CdSiP₂ (cadmium silicon diphosphide) (space group I4̄2d, No. 122), -2.4% [110] uniaxial strain; HSE06; calculated min. direct gap: 2.103 eV; hole eff. mass (directional harmonic avg.): 0.326 m_0; strain energy: 4.370 meV per atom; axial stress under uniaxial loading (tensile positive): -2.767 GPa; vs measured: unstrained CdSiP2 (chalcopyrite, I-42d): smallest direct gap = 2.71 eV (90 K, thermoreflectance), hole mass = 0.7 m_e
AlSBr (space group C2/m); r²SCAN0; calculated min. direct gap: 5.479 eV
Ag₂ScInS₄ (space group I4̄, No. 82), sheared by +1.2% between the [001] and [100] axes; HSE06; calculated min. direct gap: 2.686 eV
PbZnTe2 (space group R3m), +2% biaxial strain in the (0001) plane, other dimensions held; GW (G0W0@r²SCAN); calculated min. direct gap: 1.371 eV
K₂CdGeSe₄ (space group I4̄, No. 82); r²SCAN+SOC; calculated min. direct gap: 2.019 eV
CsRbH2 (space group P4/mmm), +1.2% biaxial strain in the (110) plane; r2SCAN; calculated min. direct gap: 3.321 eV
ordered Mg₀.₅Zn₀.₅O (space group P6̄m2, No. 187), biaxially strained by +3% in the (101̄0) plane, cell otherwise fixed; PBEsol; calculated min. direct gap: 1.709 eV; vs measured: Mg0.5Zn0.5O (alloy, P63mc): band gap = 4.5 eV (film)
Mg₃BN₃ (magnesium boronitride) (space group P6₃/m, No. 176); TASK; calculated min. direct gap: 3.893 eV
MgSnSe₂ (space group P3̄m1, No. 164); HSE06; calculated min. direct gap: 0.851 eV
Ba₃Sc₂Cu₂O₅Se₂ (space group I4/mmm, No. 139); WC; calculated min. direct gap: 1.852 eV; vs measured: band gap = 3.05 eV (powder, diffuse reflectance)
YTaO₄ (yttrium orthotantalate) (space group Cmc2₁, No. 36); SCAN; calculated min. direct gap: 4.241 eV; vs measured: YTaO4 (C2/c): band gap = 5.0 eV (transmittance)
Sn (elemental tin) (space group Cmcm, No. 63); sX-LDA (remark: doubtful: the gap is so narrow that the bands may be crossed or inverted); calculated min. direct gap: 0.141 eV; vs measured: Sn (α (gray tin), Fd-3m): band gap = 0.0 eV (zero-gap)